Simulation summary

When NiTe$_{2}$/1L MoSSe (Se side down) is calculated with r2SCAN+rVV10, the work of separation without relaxation is 0.299 J m⁻², the equilibrium interlayer distance d$_{eq}$ is 3.54 angstrom, the contact work function is 4.65 eV and the change in E$_{vac}$ after adding the 2D layer is 0.679 eV.
We ran r2SCAN on CaLa4Co2 [P-1] and found that its average Co spin magnetic moment within the atomic sphere is 0.51 μ_B.
We ran r2SCAN+rVV10 on Cl6CsNa2Pu [R3, No. 146] and found that its size of the spin moment per plutonium atom with spin-orbit interaction included is 4.55 μ_B and its spin contribution to the total magnetic moment with SOC is 4.85 μB per formula unit.
When the (111) surface of Y2NiRh [Fm-3m] (no spin) is calculated with r2SCAN, the surface formation energy is 1.31 J m⁻².
We ran r2SCAN on a substitutional Bi impurity at the Hf site (BiHf) in PtHfSi [Pnma, orthorhombic] (1/8 substitution) and found that its calculated energy separation between the highest filled and lowest empty states is 0.000 eV.
When monoclinic GaAlO3 [C2/m] is calculated with r2SCAN, the average electron effective mass is 0.36 m₀.
We ran r2SCAN on a (001)-oriented surface of LiSi$_{2}$B [P4$_{2}$/nmc, tetragonal] (terminated by Li over Si) and found that its outward displacement of the outermost Li atoms relative to the slab centre is 0.08 angstrom.
When LaLu5IrSe2 [Amm2] is calculated with r2SCAN+SOC, the density of states within about 0.2 eV of the Fermi energy is 0.692 states/eV per atom.
We ran r2SCANh on TiBi$_{2}$O$_{5}$ [Cmc2$_{1}$, orthorhombic] and found that its ΔE$_{f}$ is -2.06 eV atom⁻¹.
When YSeF [P6$_{3}$mc, hexagonal] (using the BiSeF cell parameters) is calculated with r2SCAN, the total (electronic + ionic) dielectric constant is 15.5.
When Ga$_{4}$Ag$_{8}$Y [I4/mmm, tetragonal] is calculated with r2SCAN, the ρλ along the worst axis is 17.8 ×10⁻¹⁶ Ω m².
When InRhY$_{4}$ [F$\bar{4}$3m, cubic] is calculated with r2SCAN, the electric field gradient (EFG) V$_{zz}$ at rhodium nuclei is 10.6 ×10²¹ V/m², the EFG asymmetry (Rh) is 0.00, the electric field gradient (EFG) V$_{zz}$ at indium nuclei is 11.0 ×10²¹ V/m², the EFG asymmetry (In) is 0.00, the magnitude of e²qQ/h at the In site is 205 MHz and the highest NQR transition frequency for In is 34.2 MHz.
We ran HSE06 on holes trapped by the film itself in amorphous Ge$_{33.33}$O$_{66.67}$ (remark: this method failed its lab check; a learned potential made the glass) and found that its standard deviation of the (+2/+1) charge transition level above the VBM across sites is 0.32 eV, its standard deviation of the (+1/0) charge transition level above the VBM across sites is 0.11 eV and its standard deviation of the (+2/0) charge transition level above the VBM across sites is 0.11 eV.
We ran r2SCAN+rVV10 on C$_{13}$H$_{15}$N$_{3}$O$_{2}$ [P$\bar{1}$, triclinic] and found that its G is 6.5 GPa, its Young modulus is 17.1 GPa, its lateral contraction ratio ν is 0.31, its density is 1.44 g/cm^3, its bulk modulus is 13.2 GPa and its universal anisotropy index A^U is 5.5.
We ran r2SCAN+rVV10 on C$_{12}$H$_{12}$N$_{6}$O$_{4}$ [P$\bar{1}$, triclinic] and found that its G is 5.9 GPa, its Young modulus is 15.6 GPa, its lateral contraction ratio ν is 0.32, its density is 1.55 g/cm^3, its bulk modulus is 12.8 GPa and its universal anisotropy index A^U is 3.3.
When Cr$_{5}$KS$_{8}$ [C2/m, monoclinic] is calculated with r2SCAN, the electric field gradient (EFG) V$_{zz}$ at potassium nuclei is 1.99 ×10²¹ V/m², the EFG asymmetry (K) is 0.71, the magnitude of e²qQ/h at the K site is 2.90 MHz and the highest NQR transition frequency for K is 1.57 MHz.
When TbHP4O12 [P21/c] is calculated with r2SCAN (remark: 4f levels left out), the calculated band-gap energy is 6.52 eV.
We ran HSE06 on Sc2WO6 [P321] and found that its ion-clamped dielectric constant is 4.49, its refractive index is 2.12, its birefringence Δn is 0.080, its sub-bandgap reflectance is 0.129 and its high-frequency polarizability α$_{∞}$ is 13.5 Å³ per formula unit.
When VAgTeO$_{5}$ [P2$_{1}$/c, monoclinic] is calculated with r2SCAN, the electron occupation of the 4d subshell per silver atom is 9.9, the occupied Ag 4d band center relative to the valence band maximum is -1.13 eV, the electron occupation of the 3d subshell per vanadium atom is 3.0, the occupied V 3d band center relative to the valence band maximum is -3.81 eV, the electron occupation of the 5s subshell per tellurium atom is 1.4 and the occupied Te 5s band center relative to the valence band maximum is -8.67 eV.
When Mn4B2S6O25 [P-3] is calculated with r2SCAN+U, the B/G is 1.69, the speed of sound (longitudinal) is 5.66 km s⁻¹, the transverse elastic wave velocity v$_{t}$ is 3.25 km s⁻¹, the Debye-averaged speed of sound is 3.61 km s⁻¹, the characteristic Debye temperature Θ is 469 K and the glass limit of κ$_{lat}$ is 1.3 W/mK.
When NbI$_{5}$ [P$\bar{1}$, triclinic] is calculated with r2SCAN+D3, the unit-cell parameter a is 7.069 angstrom, the unit-cell parameter b is 7.661 angstrom, the cell length c is 10.400 angstrom, the α is 108.98 degrees, the crystallographic angle β is 90.99 degrees and the interaxial angle gamma is 116.23 degrees. When NbI5 (P-1) is measured, a = 7.591, b = 10.322, c = 6.977 Å (X-ray diffraction, on the paper's own axes).
When MnZnS$_{2}$ [P3m1, trigonal] is calculated with r2SCAN, the largest spin magnetic moment in an atom-centered sphere is 4.11 μ_B.
When C$_{12}$H$_{16}$Br$_{2}$N$_{2}$Na$_{2}$O$_{7}$S$_{2}$ [C2, monoclinic] is calculated with r2SCAN+rVV10, the m$_{h}$* along b is 15 m₀.
When GaCrV$_{2}$ [Ama2, orthorhombic] is calculated with r2SCAN, the magnetisation μ$_{0M}$ is 0.11 T and the spin polarisation P(E$_{F}$) is -6 %.